DFT results

Task: estimate the r²SCAN+rVV10 result for orthorhombic CoNb₄Te₄ (space group Pbam).
Answer: states at the Fermi level 0.48 per eV per atom

Task: estimate the r²SCAN+rVV10 result for orthorhombic BaCaZnSb₂ (space group Cmc2₁).
Answer: elastic constant (C11) 90.4 GPa, elastic constant (C12) 35.3 GPa, elastic constant (C13) 21.8 GPa, elastic constant (C22) 76.6 GPa, elastic constant (C23) 18.3 GPa and elastic constant (C33) 61.8 GPa

Q: What does DFT (r2SCAN) give for Pt3B2 (space group P63/mmc)?
A: The volume is 12 Å³/atom.

Task: estimate the DFT (r2SCAN) result for tetragonal YPd₅Sn (space group P4/mmm).
Answer: plasma frequency 4.02 eV, rms Fermi velocity 7.91 ×10⁵ m/s, resistivity times mean free path 24.7 ×10⁻¹⁶ Ω m², lowest plasma frequency 3.79 eV, highest plasma frequency 4.14 eV and resistivity times mean free path along best axis 23.8 ×10⁻¹⁶ Ω m²

Task: estimate the DFT (r2SCAN) result for the (221) surface of Cr6PdGa4 (space group Cmc21).
Answer: surface energy 1.7 J/m2

Task: estimate the DFT (r2SCAN) result for Li3NpV2Se6 (space group P-1).
Answer: electrons per atom (filled shells, Np 6d) 2.4, electrons per atom (filled shells, Np 5f) 4.0, band centre from the valence band top (filled shells, Np 5f) -0.96 eV, electrons per atom (filled shells, V 3d) 3.7, band centre from the valence band top (filled shells, V 3d) -1.40 eV and electrons per atom (filled shells, Se 4p) 4.8

Task: estimate the DFT (r2SCAN) result for In on Cd's site next to interstitial H in zinc-blende CdTe (space group F-43m).
Answer: transition level above valence band (+2/0) 0.46 eV

Q: What does DFT (r2SCAN) give for the monoclinic Ca₂Fe₂Ge₂C (100) surface (space group C2/m) (outermost layer Ca, subsurface C and, on the other side, outermost layer Ge, subsurface Fe)?
A: The mean surface energy is 1.48 J/m² and the mean tensile surface stress averaged over directions is 0.6 N/m.

Task: estimate the DFT (r2SCAN) result for the Ti₂GeC MAX phase (10-11) surface (space group P6₃/mmc).
Answer: surface energy 2.1 J/m2

Q: What does HSE06 + spin-orbit coupling give for marcasite-type FeP₂?
A: The undoped conductivity over relaxation time (a, 900 K) is 0.00092 ×10¹⁸ per Ω m s, the undoped conductivity over relaxation time (b, 900 K) is 0.0014 ×10¹⁸ per Ω m s and the undoped conductivity over relaxation time (c, 900 K) is 0.0010 ×10¹⁸ per Ω m s.

Q: What does r²SCAN + spin-orbit coupling give for holes in La2Ti2SiO9 (space group C2/m)?
A: The Seebeck coefficient at 300 K (doping 1e+18 per cm³) is 693 μV/K, the Seebeck coefficient at 300 K (doping 1e+19 per cm³) is 495 μV/K, the Seebeck coefficient at 300 K (doping 1e+20 per cm³) is 297 μV/K and the Seebeck coefficient at 300 K (doping 1e+21 per cm³) is 110 μV/K.

Q: What does HSE06+D3(BJ) give for the neutral point defect V_Te in monoclinic TeSe₂ (space group C2) (cell size N_atoms = 24)?
A: The calculated widest gap near the Fermi level is 0.780 eV and the calculated gap between filled and empty levels is 0.000 eV.

Task: estimate the r²SCAN+U result for tetragonal Li₂AcPuF₈ (space group I-4).
Answer: magnetisation 0.35 T

Task: estimate the DFT (r2SCAN) result for dilute-limit Cu incorporation in cubic MnAl₁₂ (space group Im-3) (remark: it replaces Al).
Answer: heat of solution at saturation 0.80 eV and change of volume -4.7 Å³ per solute atom

Task: estimate the AMSET without the carriers' screening of phonons (r²SCAN's bands fitted to HSE06's, with spin-orbit coupling) result for rhombohedral Lu6MoO12 (space group R-3) (temperature: 900, bands: hse06, carriers: electrons, doping: 19).
Answer: mobility of electrons at 900 K by AMSET 0.0 cm²/(V s), mobility of electrons at 900 K by AMSET along the second-best axis 0.0 cm²/(V s), share of polar phonons in the pure crystal's scattering of electrons at 900 K 94 %, rate at which polar phonons scatter electrons in the pure crystal at 900 K 1446.8 per ps, mobility with 10¹⁹ electrons per cm³ at 900 K by AMSET 0.0 cm²/(V s) and conductivity with 10¹⁹ electrons per cm³ at 900 K by AMSET 0.00 S/cm

Task: estimate the r²SCAN+rVV10 with HSE06 band edges result for the point defect Siᵢ in triclinic Tl₂SiS₃ (space group P-1) (remark: further charges may be stable).
Answer: emission width at 300 K (electron capture at charge +2) 0.32 eV

Task: estimate the hybrid DFT (HSE06) result for tetragonal BaSr₃Ti₄O₁₂ (space group P4/mmm).
Answer: volume 12 Å³/atom

In the lab, Li13P4N10Br3 (Fm-3m) shows a volume of 11.70 Å³/atom (298 K, diffraction).
Q: What does hybrid DFT (HSE06) give for cubic Li₁₃P₄N₁₀Br₃ (space group Fm-3m)?
A: The volume is 11 Å³/atom.

Q: What does DFT (r2SCAN) give for orthorhombic Zr₃NiIr₂Zn₂In (space group Amm2)?
A: The resistivity times mean free path along worst axis is 26.5 ×10⁻¹⁶ Ω m².

Task: estimate the DFT (r2SCAN) result for monoclinic PaTcIn (space group C2/m).
Answer: absorption of a small sphere in water (400 to 700 nm) 12 μm²/μm³ and absorption of a small sphere in water (700 to 1350 nm) 4.2 μm²/μm³

Q: What does DFT (r2SCAN) give for orthorhombic Rh₄ZnB₃ (space group Pmmm)?
A: The plasma frequency is 4.80 eV, the rms Fermi velocity is 6.01 ×10⁵ m/s, the resistivity times mean free path is 13.5 ×10⁻¹⁶ Ω m², the lowest plasma frequency is 3.56 eV, the highest plasma frequency is 5.65 eV and the resistivity times mean free path along best axis is 9.60 ×10⁻¹⁶ Ω m².

Q: What does r²SCAN+U give for α-CrPO₄?
A: The mean Bader charge (Cr) is 1.97 e, the mean Bader charge (P) is 3.88 e and the mean Bader charge (O) is -1.46 e.

Task: estimate the SevenNet-0 (machine-learned potential) result for CaLaAu2As2 (space group P-3m1).
Answer: lowest optical phonon at the zone centre (negative if imaginary) 44.46 cm⁻¹

Task: estimate the DFT (r2SCAN) result for trigonal Ac₃Mg₂TcO₉ (space group P-3m1).
Answer: magnetisation 0.12 T and spin polarisation at Fermi level 100 %

Q: What does hybrid DFT (HSE06) give for a random mixed crystal of Ge₀.₇₅Zn₀.₂₅Se (space group Pnma)?
A: The gaps to the conduction edge at other points (Γ) is 2.05 eV and the gaps to the conduction edge at other points (near k = (0, 0.31, 0.23)) is 2.13 eV.

Q: What does SevenNet-l3i5 (machine-learned potential) give for Ba2InO4 (space group I4/mmm)?
A: The volume is 18 Å³/atom.

Q: What does DFT (r2SCAN) give for a random mixed crystal of Nb₀.₅V₁.₅CAs (space group P6₃/mmc)?
A: The mean nearest neighbour distances (Nb–C) is 2.18 Å and the mean nearest neighbour distances (V–C) is 2.09 Å.

Task: estimate the DFT (r2SCAN) result for tetragonal Ba₂Pt₃AuSi₄ (space group P-4m2).
Answer: states at the Fermi level 0.47 per eV per atom

Task: estimate the DFT (PBEsol) result for rhombohedral Mg₃ZnSe₂Te₂ (space group R3m).
Answer: lowest optical phonon at the zone centre (negative if imaginary) 32.12 cm⁻¹

Q: What does Meep, on r²SCAN with the gap of HSE06 give for γ-MgAgSb?
A: The wire-grid extinction ratio at 365 nm is 49.9 dB and the wire-grid transmittance at 365 nm is 58 %.

Task: estimate the DFT (r2SCAN) result for tetragonal YNbCo₄B₄ (space group P4/mmm).
Answer: field gradient Vzz (Co) 1.02 ×10²¹ V/m², field gradient's asymmetry (Co) 0.88, quadrupole coupling size (Co) 10.4 MHz and highest NQR line (Co) 2.04 MHz

Q: What does DFT (r2SCAN) give for tetragonal ScRuIrSi₂ (space group I-4m2)?
A: The shear modulus is 92.9 GPa, the Young's modulus is 239 GPa, the Poisson ratio is 0.29, the density is 8.38 g/cm³, the hydrostatic bulk modulus is 188 GPa and the universal anisotropy index is 0.31.